Q: What does r2SCAN+rVV10 give for the (121) surface of AgInGeSe4 (space group I-4) (remark: may be polar)?
A: The surface energy is 0.64 J/m².

Task: estimate the DFT-r2SCAN result for Y6MgAl5 (space group Cmmm).
Answer: electrons per atom (filled shells, Y 4d) 2.3, band centre from the Fermi level (filled shells, Y 4d) -1.89 eV, electrons per atom (filled shells, Al 3p) 2.3 and band centre from the Fermi level (filled shells, Al 3p) -2.05 eV

Q: What does r2SCAN+rVV10 with HSE06 band edges give for Li on Cd's site in Cd5SeS4 (space group R3m) (site 3a at 0 0 0.4, in the growth that favours it most)?
A: The formation energy with Fermi level in mid gap is 0.31 eV.

Q: What does DFT-r2SCAN give for La2O6SrZr (space group R3)?
A: The strongest infrared line is 312 cm-1, the strongest infrared line's intensity is 4057 km/mol, the total infrared intensity is 9819 km/mol and the highest polar longitudinal frequency is 625 cm-1.

Task: estimate the r2SCAN with HSE06 band edges result for O vacancy in LaTa3O9 (space group C2/m) (site 4i at 0.32 0 0.0) (remark: further charges may be stable).
Answer: transition level above valence band (+2/+1) 3.79 eV, transition level below conduction band (+2/+1) 0.00 eV, transition level above valence band (+1/0) 3.79 eV and transition level below conduction band (+1/0) 0.00 eV

Q: What does DFT-r2SCAN give for F3ORu (space group P2_12_12_1) (T/K = 600)?
A: The median free path (heat carriers) is 11 nm, the median speed (heat carriers) is 2.4 km/s and the median lifetime (heat carriers) is 4.0 ps.

Task: estimate the r2SCAN+rVV10 result for an YMg(100)/BiI3(0001) stack (remark: this method failed a lab check: work of separation).
Answer: work of separation 0.71 J/m²

Task: estimate the PET-MAD-S 1.6 (machine-learned potential) result for Ag5Sc (space group C2/m) (biaxially strained by +1% in the (010) plane).
Answer: energy relative to the unstrained cell 0.704 meV/atom and mean in-plane stress, positive in tension 0.556 GPa

Task: estimate the an estimate of Ce³⁺'s light (r2SCAN+U ΔSCF and a learned potential's force constants, scaled to measurement) result for Lu3O6Y (space group R-3) (site: Y2).
Answer: estimated energy of Ce³⁺'s 5d-4f emission 2.05 eV

Q: What does r2SCAN+U give for Fe4MgO8Zn (space group R3m)?
A: The energy above hull is 7 meV/atom and the density is 4.92 g/cm³.

Q: What does r2SCAN+rVV10 give for Br4KRb3 (space group Pm-3m)?
A: The electron density of states mass is 0.38 m_e, the effective density of conduction states at 300 K is 5.9e+18 per cm³, the distance to the next conduction band is 1.08 eV, the hole mass is 3.0 m_e, the hole density of states mass is 6.5 m_e and the effective density of valence states at 300 K is 4.2e+20 per cm³.

Q: What does DFT-r2SCAN give for AlBaGaSe4 (space group Ama2)?
A: The lowest optical phonon at the zone centre (negative if imaginary) is 34.63 cm⁻¹, the mean electronic relative permittivity is 5.005 and the long-wavelength refractive index (mean over directions) is 2.237.

Q: What does r2SCAN+rVV10 give for C16H28CuN4O14 (space group P-1)?
A: The energy above hull is 133 meV/atom, the cohesive energy is 4.61 eV/atom and the density is 1.76 g/cm³.

Q: What does DFT-PBEsol give for the neutral Cu interstitial (Cu_i) in GeLu2O7Si (space group Cm) (33-atom cell, chemical potentials of the pure elements)?
A: The formation energy is 3.80 eV.

Task: estimate the strained cells' levels (r2SCAN, without spin-orbit coupling) result for MgSnSb2 (space group I-42d) (temperature: 900, bands: hse06, carriers: holes, doping: 19).
Answer: holes' deformation potential 1.8 eV

Q: What does DFT-r2SCAN give for CoPt2V (space group P4/mmm)?
A: The bulk modulus is 218 GPa.

Q: What does r2SCAN+U give for MnO6SbZn2 (space group P1)?
A: The elastic constant (C24) is 25.8 GPa, the elastic constant (C25) is -5.4 GPa, the elastic constant (C26) is 9.7 GPa, the elastic constant (C34) is 27.8 GPa, the elastic constant (C35) is -12.5 GPa and the elastic constant (C36) is 1.1 GPa.

Task: estimate the HSE06+SOC result for the Si–Ge0.6875Si0.3125 heterointerface, coherently strained to (001)-oriented Si0.5Ge0.5.
Answer: electron barrier from the first layer into the second 0.557 eV, hole barrier from the first layer into the second -0.458 eV, theoretical first layer's gap 0.793 eV and theoretical second layer's gap 0.892 eV

Task: estimate the DFT-r2SCAN result for Mg2HfZr2 (space group I4/mmm).
Answer: mean Bader charge (Mg) 0.51 e, mean Bader charge (Hf) 0.08 e and mean Bader charge (Zr) -0.55 e

Q: What does DFT-r2SCAN give for Cl4Li2Sr (space group I-42d)?
A: The formation energy is -2.37 eV per atom.

Q: What does r2SCAN+D3(BJ) give for 2H-S2Sn (biaxially strained by -1.5% in the (0001) plane)?
A: The lowest optical phonon at the zone centre (negative if imaginary) is 211.7 cm⁻¹, the mean lattice thermal conductivity at 300 K is 13.96 W/(m K), the lattice thermal conductivity across the c axis at 300 K is 19.83 W/(m K), the lattice thermal conductivity along the c axis at 300 K is 2.239 W/(m K) and the mean lattice thermal conductivity at 300 K with a single isotope of each element is 14.37 W/(m K).
When S2Sn (P-3m1) is measured, the thermal conductivity is 3.45 W/(m K) (nanostructure, 16 nm, in the basal plane, 295 K, microfabricated thermoelectric measurement platform).

Q: What does DFT-r2SCAN give for AgAs2O8Ta (space group P-3m1)?
A: The hole mass (in the ab plane) is 2.9 m_e and the hole mass (along c) is 10 m_e.

Task: estimate the r2SCAN+rVV10 result for amorphous SiCN:H (65 at.% Si, 6 at.% C, 7 at.% N and 22 at.% H, density 2.010 g/cm³) (remark: a learned potential made the glass; the alloy has partly unmixed).
Answer: harmonic heat capacity (500 K) 0.984 J/(g K) and harmonic heat capacity (600 K) 1.03 J/(g K)

Q: What does r2SCAN+rVV10 with HSE06 band edges give for Pnnm CuSe2(010) on R-3 CaPtF6(01-12) (remark: this method failed a lab check: a barrier's change between two metals on one substrate)?
A: The electron barrier is 0.77 eV and the hole barrier is 3.88 eV.

Q: What does DFT-r2SCAN give for CoNiSi4 (space group P4/mmm)?
A: The reflectance (450 nm) is 41 %, the reflectance (550 nm) is 35 %, the reflectance (633 nm) is 30 % and the reflectance (650 nm) is 29 %.

Task: estimate the r2SCAN and r2SCAN+rVV10 result for AgLaS2SeSr (space group Cmcm).
Answer: highest polar longitudinal frequency 275 cm-1

Task: estimate the DFT-r2SCAN result for Ba2MgN4Re (space group P2_1/m) (T/K = 600) (remark: metallic, and in good metals electrons carry most of the heat; the lattice part leaves out scattering by electrons, so may be too high).
Answer: lattice thermal conductivity (a) 2.0 W/(m K), lattice thermal conductivity (b) 2.7 W/(m K) and lattice thermal conductivity (c) 2.3 W/(m K)

Task: estimate the DFT-r2SCAN result for CoRuY2Zn (space group Imm2).
Answer: mean Bader basin volume (Y) 16.3 Å³, mean Bader basin volume (Co) 19.5 Å³, mean Bader basin volume (Ru) 26.0 Å³ and mean Bader basin volume (Zn) 18.6 Å³

Q: What does DFT-r2SCAN give for a neutral vacancy on the Co sublattice (V_Co) in NiAs-type CoSb (Co-rich chemical potentials)?
A: The formation energy is 0.16 eV.

Task: estimate the r2SCAN+rVV10 result for GeKTe3V (space group P2_1/m).
Answer: energy above hull 48 meV/atom, cohesive energy 3.50 eV/atom, density 4.98 g/cm³ and formation energy with spin-orbit coupling -0.590 eV/atom

Task: estimate the r2SCAN+rVV10 result for MgI2 (2L) (remark: this method failed a lab check: normal stiffness).
Answer: normal stiffness 32.5 GPa/nm

Q: What does r2SCAN+SOC give for Al2Ge4Sr3 (space group C2/m) (remark: The undoped crystal's own electrons and holes change the coefficient by 10 μV/K or more up to 10¹⁹ per cm³ at 300 K, up to 10²⁰ at 600 K and up to 10²⁰ at 900 K, and the second set's often at heavier doping and lower temperature too. Those values, of which some even have their sign reversed, hang on the overlap, and on giving electrons and holes the same relaxation time. r2SCAN can close a real gap. HSE06 gives these bands no gap)?
A: The undoped Seebeck coefficient (best conducting, 300 K) is 1 μV/K, the undoped Seebeck coefficient (best conducting, 600 K) is -42 μV/K, the undoped Seebeck coefficient (best conducting, 900 K) is -74 μV/K, the undoped Seebeck coefficient (second, 300 K) is 28 μV/K, the undoped Seebeck coefficient (second, 600 K) is 64 μV/K and the undoped Seebeck coefficient (second, 900 K) is 79 μV/K.